TiCu2 (#63) by DFT (r2SCAN) → largest spin moment within a sphere 0.56 μB
Y2O3 (R-3c) by DFT (r2SCAN) → volume 14.6 Å³/atom [observed: Y2O3 (Ia-3): volume 14.87 Å³/atom (diffraction)]
PS2F (#52), at 300 K by r2SCAN+rVV10 → lattice thermal conductivity 2.1 W/(m K), isotopically pure lattice thermal conductivity 2.1 W/(m K), lattice thermal conductivity in 100 nm grains 1.9 W/(m K), lattice thermal diffusivity 1.3 mm²/s, isochoric heat capacity 1.56 MJ/(m³ K), heat capacity weighted anharmonic linewidth percent of frequency 3.0
CuPO3F·2H2O (#14) by r2SCAN+rVV10 shifted to the HSE06 gap → refractive index at long wavelengths 1.54, electronic permittivity 2.38, refractive index at 589 nm 1.56, birefringence at long wavelengths 0.071, birefringence at 589 nm 0.081, Abbe number 43
a-Hf0.56La0.44O1.208N0.381 by r2SCAN+rVV10 (remark: a learned potential made the glass; this method failed its lab check; its conductivities tend to be low) → Allen-Feldman thermal conductivity at 300 K 0.749 W/(m K), thermal diffusivity at 300 K 0.336 mm²/s
Sr2Pt2Sn (#71) by DFT (r2SCAN) → field gradient Vzz (Sr) -6.20 ×10²¹ V/m², field gradient's asymmetry (Sr) 0.64, quadrupole coupling size (Sr) 45.8 MHz, highest NQR line (Sr) 7.36 MHz, field gradient Vzz (Sn) 3.86 ×10²¹ V/m²
CaCu2Ga5 (#71) by DFT (r2SCAN) → shear modulus 42.3 GPa, Young's modulus 107 GPa, Poisson ratio 0.27, density 6.29 g/cm³, hydrostatic bulk modulus 76.9 GPa, universal anisotropy index 0.19
Sr5Sb3Br (P63/mcm) by r2SCAN+rVV10 → energy above hull 0.0 meV/atom, cohesive energy 3.70 eV/atom, density 4.88 g/cm³, formation energy with spin-orbit coupling -1.518 eV/atom
RhIn3 (#136), at 4 GPa by OFR2 → density of states within about 0.4 eV of the Fermi level 0.294 states/eV per atom
Zr3PN6 (#36) by DFT (r2SCAN) → shear modulus 96.1 GPa, Young's modulus 250 GPa, Poisson ratio 0.30, density 5.56 g/cm³, hydrostatic bulk modulus 207 GPa, universal anisotropy index 0.61
La7Ni8InO16(O2)8 (#1) by r2SCAN+U → largest atomic moment 0.96 μB, magnetisation 0.00 T, lead of parallel spins over the best other order -5 meV per magnetic atom
Sr2NiTeO6 (#225) by r2SCAN+U shifted to the HSE06 gap → refractive index at long wavelengths 1.94, electronic permittivity 3.77, refractive index at 589 nm 1.98, Abbe number 34, onset of direct absorption at 1 per μm 4.50 eV, theoretical onset above band gap 0.91 eV
Li4Pt2PbSn (#115) by DFT (r2SCAN) → nearest neighbours (Li–Pt) 2.71 Å, nearest neighbours (Pt–Sn) 2.71 Å, nearest neighbours (Li–Li) 2.73 Å, nearest neighbours (Li–Pb) 2.79 Å
ordered Mg0.5Zn0.5O (#122) by DFT (r2SCAN) → largest Pockels coefficient 2.06 pm/V, largest n3r 13.0 pm/V, largest n3r over the permittivity along the field 1.87 pm/V
Ca2Pd3Ge (#166), hole transport by r2SCAN+SOC (remark: The undoped crystal's own electrons and holes change the coefficient by 10 μV/K or more up to 10²¹ per cm³ at 300 K, up to 10²¹ at 600 K and up to 10²¹ at 900 K, and the second set's often at heavier doping and lower temperature too. Those values, of which some even have their sign reversed, hang on the overlap, and on giving electrons and holes the same relaxation time) → Seebeck coefficient at 900 K (doping 1e+18 per cm³) -17 μV/K, Seebeck coefficient at 900 K (doping 1e+19 per cm³) -17 μV/K, Seebeck coefficient at 900 K (doping 1e+20 per cm³) -17 μV/K, Seebeck coefficient at 900 K (doping 1e+21 per cm³) -14 μV/K
largely disordered Ca3Pb on an amorphous ZrO2 substrate, with 2 interfacial O atoms per nm² by r2SCAN with HSE06 band edges (remark: a learned potential made the glass; doubtful) → hole barrier 4.446 eV
CsAg2InS3 (#14) by G0W0 with spin-orbit coupling → theoretical band gap 2.18 eV
HfNbSn (#129) by DFT (r2SCAN) → quadrupole coupling size (Nb) 16.5 MHz, highest NQR line (Nb) 2.74 MHz, field gradient Vzz (Sn) -4.19 ×10²¹ V/m², field gradient's asymmetry (Sn) 0.00
Fe9Al15O32 (#5) by r2SCAN+U shifted to the HSE06 gap → refractive index at 589 nm (at 17° from a) 1.83, refractive index at 589 nm (along b) 1.85, refractive index at 589 nm (at 27° from c) 1.86
CaBeO2 (#122) by DD-RSH-CAM → theoretical band gap 8.28 eV
In2O3 (Ia-3), Ge migration by the interstitial mechanism, bixbyite, charge +2 by DFT (r2SCAN) → migration barrier (in all three dimensions) 0.93 eV
La4GeSbTe2 (#10) by r2SCAN+rVV10 (remark: metallic, and in good metals electrons carry most of the heat) → bulk over shear modulus 1.76, longitudinal sound speed 4.07 km/s, transverse sound speed 2.31 km/s, mean sound speed 2.57 km/s, Debye temperature 238 K, minimum lattice thermal conductivity 0.47 W/(m K)
NaMnCrF6 (P321), at 600 K by r2SCAN+U → frequency below which heat is carried in 100 nm grains (50%) 45 cm-1, frequency below which heat is carried in 100 nm grains (90%) 158 cm-1
Na4Pu3SbS8 (#166) by DFT (r2SCAN) → sizes of spin moments (with spin-orbit coupling, Pu) 4.56 μB, net spin moment (with spin-orbit coupling) 14.55 μB per formula unit